Calculated properties

[r2SCAN] AsRbS2 in Cc, monoclinic, (010) biaxial strain, ε = +2%: frequency of the lowest Γ-point optical mode (negative values denote imaginary frequencies) = 31.18 cm-1, mean electronic dielectric constant ε_∞ = 3.883, polarization-averaged long-wavelength refractive index = 1.971
[r²SCAN+D3(BJ)] ordered Zr0.5Ti0.5Te2 in C2/m, monoclinic, uniaxial [100] strain of -1.2%: frequency of the lowest Γ-point optical mode (negative values denote imaginary frequencies) = 56.62 cm-1
[HSE06] Mn2AlZn in P4/mmm (remark: doubtful): frequency of the lowest Γ-point optical mode (negative values denote imaginary frequencies) = 153.6 cm-1
[HISS] BiO5V in C2/c, monoclinic, at the lattice parameters of VSbO5: frequency of the lowest Γ-point optical mode (negative values denote imaginary frequencies) = -39.87 cm-1
[PET-OMat-S (machine-learned potential)] SrCaSc4O8 in F-43m, +0.75% biaxial strain in the (110) plane: frequency of the lowest Γ-point optical mode (negative values denote imaginary frequencies) = 135.8 cm-1
[r2SCAN] CdP2 in Pna21, +1.2% biaxial strain in the (001) plane: frequency of the lowest Γ-point optical mode (negative values denote imaginary frequencies) = 57.14 cm-1
[PET-MAD-S 1.6 (machine-learned potential)] SSe2Sr3 in P-3m1, trigonal, uniaxial [1-100] strain of +1%: frequency of the lowest Γ-point optical mode (negative values denote imaginary frequencies) = 77.67 cm-1
[EAM (force field)] Fe2NiPt5 in I4/mmm, tetragonal: frequency of the lowest Γ-point optical mode (negative values denote imaginary frequencies) = 60.20 cm-1
[r²SCAN+D3(BJ)-ATM] CdMgS3Zn in Cm, monoclinic: frequency of the lowest Γ-point optical mode (negative values denote imaginary frequencies) = 65.25 cm-1, mean electronic dielectric constant ε_∞ = 4.815, polarization-averaged long-wavelength refractive index = 2.194
[PBEsol] beta-N4Si3, (0001) biaxial strain, ε = +0.5%: frequency of the lowest Γ-point optical mode (negative values denote imaginary frequencies) = 177.3 cm-1, isotropic average of the lattice thermal conductivity tensor at 300 K = 161.2 W/(m K), κ_L perpendicular to c at 300 K = 111.9 W/(m K), c-axis lattice thermal conductivity at 300 K = 259.9 W/(m K), orientation-averaged phonon thermal conductivity at 300 K for isotopically pure material = 168.4 W/(m K) [experimental value: unstrained N4Si3 (P63/m): thermal conductivity = 20 W/(m K) (ceramic, 298 K, hot-pressed 1900 °C, 4 wt% Y2O3 additive), thermal conductivity = 69 W/(m K) (in the basal plane, 300 K); unstrained N4Si3 (β, P63/m): thermal conductivity = 180 W/(m K) (along c, individual grain in sintered ceramic, thermoreflectance microscopy)]
[PBEsol] IrPtRh2 in I-4m2, tetragonal: frequency of the lowest Γ-point optical mode (negative values denote imaginary frequencies) = 149.3 cm-1
[PBEsol] Cd4SSeTe2 in R3m, at 3 GPa: frequency of the lowest Γ-point optical mode (negative values denote imaginary frequencies) = 47.32 cm-1
[SevenNet-0 (machine-learned potential)] Sr2CaZn3 in P4/mmm: frequency of the lowest Γ-point optical mode (negative values denote imaginary frequencies) = 45.72 cm-1
[HSE06] Ta5W in P4/mmm, tetragonal: frequency of the lowest Γ-point optical mode (negative values denote imaginary frequencies) = 33.11 cm-1
[PBEsol] CaCu4P2 in R-3m, rhombohedral: frequency of the lowest Γ-point optical mode (negative values denote imaginary frequencies) = 95.05 cm-1
[SevenNet-0 (machine-learned potential)] ordered Hg0.2Zn0.8Te in I-4m2, tetragonal, under 8 GPa pressure: frequency of the lowest Γ-point optical mode (negative values denote imaginary frequencies) = 13.93 cm-1
[PET-MAD-S 1.6+D3(BJ) (machine-learned potential)] AgAuRb2Se2 in P-6m2, hexagonal: frequency of the lowest Γ-point optical mode (negative values denote imaginary frequencies) = 39.75 cm-1
[PET-MAD-S 1.6 (machine-learned potential)] Cd3STe3Zn in Cm, monoclinic: frequency of the lowest Γ-point optical mode (negative values denote imaginary frequencies) = 42.10 cm-1
[r2SCAN] BiO2 in C2/c, monoclinic: frequency of the lowest Γ-point optical mode (negative values denote imaginary frequencies) = 55.78 cm-1, mean electronic dielectric constant ε_∞ = 6.285, polarization-averaged long-wavelength refractive index = 2.507
[PET-MAD-S 1.6 (machine-learned potential)] F8LaLi5 in I-4m2, tetragonal: frequency of the lowest Γ-point optical mode (negative values denote imaginary frequencies) = -82.11 cm-1
[r2SCAN] In3LaPt in I4mm, tetragonal: frequency of the lowest Γ-point optical mode (negative values denote imaginary frequencies) = 29.81 cm-1
[SevenNet-0+D3(BJ) (machine-learned potential)] LaNb2O8Y in I-4, tetragonal: frequency of the lowest Γ-point optical mode (negative values denote imaginary frequencies) = 89.31 cm-1
[r2SCAN] CaO4W in I41/a, tetragonal: frequency of the lowest Γ-point optical mode (negative values denote imaginary frequencies) = 84.74 cm-1
[PBEsol] Li3NbO4 in I4/mmm: frequency of the lowest Γ-point optical mode (negative values denote imaginary frequencies) = -132.3 cm-1